tetragonal Co1 Cu1 Mn1 O4 in P4_122
functional: r2SCAN with spin–orbit coupling
Cu orbital magnetic moment (spin quantization axis along c): 0.015 Bohr magnetons
orbital moment of Cu for a-axis magnetisation: 0.016 Bohr magnetons

monoclinic Br3 Sc2 in C2/m
functional: r2SCAN+rVV10
energy above the hull (EAH): 0.0 meV/atom
energy of cohesion: 4.20 eV per atom
crystal density: 3.94 g/cm³

tetragonal Ta4 W1 in I4/m
functional: r2SCAN+rVV10
width of the photon-energy range with indefinite permittivity: 0.00 eV
C*: 1
perceptual lightness L*: 74
redness (a*): 1
b* component in CIE L*a*b* color space: 0.0
minimum ħω_p over polarizations: 6.16 eV

monoclinic As1 Cu1 O2 in C2
functional: r2SCAN with spin–orbit coupling
spin splitting of the valence band: 4 meV
SOC-induced conduction-band spin splitting: 62 meV

trigonal Fe2 Mn1 O4 in P3m1
functional: r2SCAN+U+rVV10
calculated electronic band gap: 0.94 eV
measured: Fe2 Mn1 O4 (Fd-3m): optical gap = 1.5 eV (nanostructure, 6 nm, diffuse reflectance)

rhombohedral Mg2 Pd4 Sn1 Y1 in R-3m
functional: r2SCAN meta-GGA
Vzz at the Sn nucleus: -4.35 ×10²¹ V/m²
ηQ(Sn): 0.00

trigonal Cu2 Li1 P2 Y1 in P-3m1
functional: r2SCAN meta-GGA
shortest Cu–P bond length: 2.33 Å
shortest Li–Cu bond length: 2.55 Å
shortest Y–P bond length: 2.87 Å

rhombohedral RbTmS2 (10-14) with a cubic InAs (110) overlayer
functional: r2SCAN+rVV10
separation work: 0.50 J/m^2
shortest nearest-neighbor distance across the interface: 2.66 Å
interface dipole: 1.14 eV

HgZnSe2 in I-42d, at 4.5 GPa
functional: DFT (PBEsol)
remark: without LO-TO splitting
highest Γ-point phonon frequency: 249 1/cm

tetragonal In5 Ir1 Yb1 in P4/mmm
functional: r2SCAN meta-GGA
plasma frequency: 4.40 eV
rms band velocity at the Fermi level: 6.78 ×10⁵ m/s
ρ0λ product: 18.0 ×10⁻¹⁶ Ω m²
lowest Drude plasma frequency: 3.98 eV
ħω_p (max): 4.60 eV
product of resistivity and electron mean free path along the most favourable axis: 16.5 ×10⁻¹⁶ Ω m²

cubic Br1 K3 O1 in Pm-3m
functional: r2SCAN and r2SCAN+rVV10
static dielectric constant: 10.8

tetragonal F1 Na2 Nb1 O3 in P4/nmm
functional: r2SCAN shifted to the HSE06 gap
ordinary-ray index of refraction at a wavelength of 589 nm: 1.92
nc(589 nm): 1.81

chalcopyrite CuInSe2 in I-42d, In vacancy, in the growth that favours it most
functional: r2SCAN with HSE06 band edges
formation energy E_f of the defect with charge +1 for a Fermi level at the top of the valence band: 2.19 eV
formation energy E_f of the defect with charge -1 for a Fermi level at the top of the valence band: 2.10 eV
formation energy E_f of the defect with charge -2 for a Fermi level at the top of the valence band: 2.29 eV
formation energy E_f of the defect with charge -3 for a Fermi level at the top of the valence band: 3.41 eV

Mg2ScPd3 in P4/mmm, -1.5% uniaxial strain along [110]
functional: r2SCAN meta-GGA
cell volume per atom: 16.4 Å³ per atom

tetragonal Co1 Ge2 Hf1 in P4/nmm
functional: r2SCAN meta-GGA
N_5d(EF) of Hf in states/(eV·Hf atom): 0.43
N_3d(EF) of Co in states/(eV·Co atom): 0.62
N_4s(EF) of Ge in states/(eV·Ge atom): 0.037
N_4p(EF) of Ge in states/(eV·Ge atom): 0.20

Li2TiTeO6 in R3
functional: DFT (PBEsol)
static dielectric constant: 15.3

orthorhombic Ba1 Pt1 Pu1 S3 in Cmcm
functional: r2SCAN meta-GGA
total magnetic moment per atom: 0.00 μ_B/atom

hexagonal Al1 Si1 Sr1 in P-6m2
functional: r2SCAN meta-GGA
plasma frequency along the a axis: 4.3 eV
c-axis plasma frequency: 3.2 eV

rhombohedral Al1 C2 O6 Tl1 in R-3
functional: r2SCAN meta-GGA
Vzz at the C nucleus: 3.03 ×10²¹ V/m²
ηQ(C): 0.00
Vzz at the O nucleus: -13.0 ×10²¹ V/m²
ηQ(O): 0.99
absolute value of eQV_zz/h at the oxygen nucleus: 8.07 MHz
maximum oxygen nuclear quadrupole resonance (NQR) frequency: 2.14 MHz

FrGdSe2 in R-3m
functional: HSE06 hybrid DFT
calculated electronic band gap: 2.60 eV

tetragonal Al3 Co1 Cu8 Ti4 in P4/mmm
functional: PBEsol+DMFT
maximum long-time d-shell magnetic moment in the paramagnetic phase: 0.745 Bohr magnetons
highest instantaneous on-site magnetic moment of the d electrons: 1.692 Bohr magnetons
quasiparticle mass renormalization: 1.555

orthorhombic Co1 Ir1 O4 in Cmmm
functional: r2SCAN+U
cell volume per atom: 10.4 Å³ per atom

orthorhombic Ag1 Cu9 in Pmmm
functional: r2SCAN meta-GGA
N_3d(EF) of Cu in states/(eV·Cu atom): 0.095
N_4d(EF) of Ag in states/(eV·Ag atom): 0.047

Ti2PtAs2 in P63/mmc
functional: r2SCAN meta-GGA
Vzz at the Ti nucleus: -0.56 ×10²¹ V/m²
ηQ(Ti): 0.00
absolute value of eQV_zz/h at the titanium nucleus: 3.37 MHz
maximum titanium nuclear quadrupole resonance (NQR) frequency: 0.722 MHz

tetragonal C2 Y1 Zr1 in P4/mmm
functional: DFT (PBEsol)
formation energy per atom: -0.42 eV per atom

Ti3Ta3Si4 in Amm2, (001) surface, ending in half a plane of Si over Ti2Si2
functional: r2SCAN meta-GGA
workfunction: 4.84 eV

orthorhombic As1 O4 Sc1 in Cmcm
functional: r2SCAN meta-GGA
shortest As–O bond length: 1.66 Å
shortest Sc–O bond length: 2.03 Å

gray As in R-3m
functional: r2SCAN0
remark: it relaxed far from the starting structure
lattice constant a: 3.560 Å
lattice parameter c: 15.578 Å
measured: a = 3.76, c = 10.555 Å (powder, 298 K)

Fe2Pt5Ni3 in P4/mmm
functional: PET-OMat-S (machine-learned potential)
formation energy per atom: -0.16 eV per atom

monoclinic C10H18 in P2_1/c, under an applied pressure of 0.5 GPa
functional: HSE06+D3
maximum first-shell bond length around hydrogen: 1.100 Å
ΔV/V0: -4.086 %

triclinic Au1 I6 Pu1 in P-1
functional: r2SCAN+rVV10
mean Au Bader volume: 26.8 Å^3
mean Pu Bader volume: 23.1 Å^3
mean I Bader volume: 43.0 Å^3

triclinic Br8 Cs1 Hg2 Mn1 in P-1
functional: r2SCAN+U+rVV10
Vzz at the Cs nucleus: -1.54 ×10²¹ V/m²
ηQ(Cs): 0.86
absolute value of eQV_zz/h at the cesium nucleus: 0.128 MHz
maximum cesium nuclear quadrupole resonance (NQR) frequency: 0.025 MHz